Simulation summary

compound	symmetry	case	functional	remark	result	measured
Ca-Mg-In compound Ca₃MgIn₃	C2/m	-	r²SCAN	-	volume 29.9 Å^3/atom	-
barium gold silicide (Ba₂AuSi)	R3m	-	r²SCAN+SOC	-	ΔE_f -0.60 eV atom⁻¹	-
PTeS	C2/m	-	PET-OMAD-S (machine-learned potential)	-	lowest optical phonon frequency at Γ (imaginary shown as negative) -87.14 cm-1	-
C₁₄H₂₁NO₄	P1̄	-	r²SCAN+rVV10	-	splitting of the top two valence bands 0.01 eV	-
SiO₂	I4̄2d	H interstitial defect	r²SCAN with HSE06 band edges	-	number of unpaired electrons (q = +1) 0.00; number of unpaired electrons (q = 0) 1; number of unpaired electrons (q = -1) 0.00	-
lanthanum silver indium oxide (LaAg₂InO₄)	P3̄m1	-	LDA	doubtful	directional harmonic mean hole mass ⟨1/m_h*⟩⁻¹ 2.383 m_e	-
Ca₄H₃F₅	P4̄3m	-	r²SCAN0	-	median energy of optical transitions 13.08 eV	-
Cu₆WSiS₈	P6₃mc	evaluated at temperature T = 300 K	r²SCAN	-	lattice contribution to the thermal conductivity 5.5 W/(m·K); lattice thermal conductivity without isotope scattering 5.6 W/(m·K); phonon thermal conductivity for a grain size of 100 nm 2.2 W/(m·K); phonon thermal diffusivity D_ph 2.8 mm²/s; C_V/V 1.99 MJ/(m³ K); heat-capacity-weighted anharmonic phonon linewidth as a percentage of frequency 2.2	-
yttrium ruthenium gallium boride (YRu₂Ga₂B)	P4/mmm	substitutional Co impurity at the Ru site, on 1 of 8 sublattice sites	PBEsol	-	DOS within ~0.4 eV of E_F 0.398 states/eV per atom	-
NH₄CdBr₃	Pnma	-	r²SCAN and r²SCAN+rVV10	has imaginary modes	electronic dielectric constant 3.48; refr. index 1.86; birefringence Δn 0.086; R (below E_g) 0.091; α_e 16.4 Å³ per formula unit; largest ω_LO among the polar modes 3443 cm-1	-
ordered Ga₀.₂₅Al₀.₇₅Sb	P4̄3m	Al on the Ga site, in the growth environment that most promotes this defect	r²SCAN+rVV10 with HSE06 band edges	-	formation energy for E_F in the middle of the band gap 0.00 eV	-
InGa2Al5N8	P3m1	neutral Ga-on-In antisite, 64-atom cell	HSE06	-	calculated largest gap near E_F 3.089 eV; calculated energy of the lowest unoccupied state relative to the highest occupied state 3.089 eV	-
Mn-Fe compound Mn₇Fe	Fm3̄m	-	r²SCAN	-	particle elongation (Gibbs–Wulff construction) 1; ECS flatness 1; mean surface energy of the equilibrium morphology 1.903 J/m^2; energy of formation for a particle 5 nanometres in size 0.256 eV atom⁻¹; particle sphericity from the Wulff construction 0.97	-
filled skutterudite CeFe₄P₁₂	Im3̄	-	AM05	-	local spin moment on Ce 0.00 μ_B	-
niobium indium antimonide (Nb₁₂InSb₃)	Pmmm	-	r²SCAN	-	partial DOS of Nb 4d states at E_F per eV and Nb atom 1.21; partial DOS of In 5s states at E_F per eV and In atom 0.032; partial DOS of In 5p states at E_F per eV and In atom 0.44; partial DOS of Sb 5s states at E_F per eV and Sb atom 0.022; partial DOS of Sb 5p states at E_F per eV and Sb atom 0.14	-
Sc₂HI₃	C2/m	-	r²SCAN+rVV10	-	EFG tensor eigenvalue V_zz for H 0.03 ×10²¹ V/m²	-
C₁₁H₂₀AuClN₄O	P1̄	-	r²SCAN+rVV10	-	calculated bandgap 3.20 eV	-
Ba₃P₂Se₈	P2₁/c	substitutional N impurity at the Se site, 4e Wyckoff site, (x, y, z) = (0.12, 0.55, 0.15)	r²SCAN+rVV10 with HSE06 band edges	further charges may be stable	ZPL (e⁻ capture at q = 0) 1.36 eV; relaxation energy E_rel (electron capture, initial charge 0) 0.65 eV; mean phonon energy of the q → q − 1 electron-capture transition with q = 0 37 meV; configuration-coordinate crossing-point barrier for electron capture by the 0 charge state 0.19 eV; luminescence band maximum for radiative capture of an electron by the defect with charge 0 0.71 eV; emission linewidth at 300 K for electron capture by the 0 charge state 0.47 eV	-
CaCF	C2/m	-	r²SCAN	-	electron effective mass at 3° from the a axis 0.54 m_e; conduction-band effective mass along b 1.1 m_e; electron effective mass m_e* at 3° from the (001) normal 2.2 m_e	-
crystalline W₃TaN₄/amorphous HfSiO₄ gate stack, with 2 interfacial O atoms per nm²	-	-	r²SCAN	a learned potential made the glass; this method failed its lab check	eWF 5.700 eV	-
Zn3Sn	P-1	-	r²SCAN	-	partial DOS of Zn 3d states at E_F per eV and Zn atom 0.007; partial DOS of Sn 5s states at E_F per eV and Sn atom 0.043; partial DOS of Sn 5p states at E_F per eV and Sn atom 0.38	-
silver aluminum selenide (AgAl₅Se₈)	P4̄2m	-	r²SCAN+rVV10	-	Pugh's ratio B/G 2.15; longitudinal sound velocity 3.99 km/s; shear sound velocity 2.14 km/s; average sound speed v_avg 2.39 km/s; θ_Debye 245 K; minimum lattice thermal conductivity 0.55 W/(m·K)	-
ZrVSi₂O₇	C2	magnetic ordering: ferromagnetic	r²SCAN	-	unit cell dimension a 6.548 Å; unit-cell parameter b 8.507 Å; c-axis length 4.730 Å; density ρ 3.999 g/cm3; average nearest-neighbor distance 1.711 Å; conventional unit-cell parameter β 102.0 degrees	-
Sc-In compound Sc₅In₄	P6₃/mcm	-	r²SCAN	-	ρλ figure of merit along the worst transport axis 42.2 ×10⁻¹⁶ Ω m²; transport spin polarization 0.0 %	-
lanthanum iron rhodium germanide (La₂Fe₃RhGe₄)	P4̄m2	(103) slab	r²SCAN	-	surface energy per unit area 1.09 J/m^2	-
Al₂SiO₅	C2/m	-	r²SCAN	-	volume 9.1 Å^3/atom	Al2SiO5 (P-1): volume 9.19 Å³/atom (diffraction)
RhIrAs6	C2/m	-	r²SCAN	-	ΔE_f -0.49 eV atom⁻¹	-
La2Ni3AgSi4	P-4m2	neutral Ag interstitial, 30-atom cell	HSE03	-	DOS within ~0.4 eV of E_F 0.342 states/eV per atom	-
AgNb₂Se₄S₂	C2/m	-	r²SCAN+rVV10	metallic, and in good metals electrons carry most of the heat	Pugh's ratio B/G 2.10; longitudinal sound velocity 3.38 km/s; shear sound velocity 1.82 km/s; average sound speed v_avg 2.04 km/s; θ_Debye 217 K; minimum lattice thermal conductivity 0.50 W/(m·K)	-
BaTi2O5	C2	gap: HSE06, wavelength: 589, thickness: 500	r²SCAN+rVV10 with independent particles and HSE06's gap, where absorption reaches 1 per μm	by direct transitions alone, 0.76 eV above the indirect gap	photon energy at which the absorption coefficient reaches 1 μm⁻¹ 4.41 eV	-
calcium bismuth oxide (CaBi₂O₄)	Imma	-	r²SCAN	has imaginary modes	minimum phonon frequency (negative if imaginary) -171 cm-1; frequency of the highest phonon mode 536 cm-1	-
C₁₂H₁₀Cl₂HgN₂O₄	P1̄	-	r²SCAN+rVV10	-	2p orbital population per N atom (occupied states) 3.4; centre of gravity of the occupied N 2p states with respect to the top of the valence band -4.35 eV; 1s orbital population per H atom (occupied states) 0.6; centre of gravity of the occupied H 1s states with respect to the top of the valence band -6.48 eV; 5d orbital population per Hg atom (occupied states) 10; centre of gravity of the occupied Hg 5d states with respect to the top of the valence band -4.98 eV	-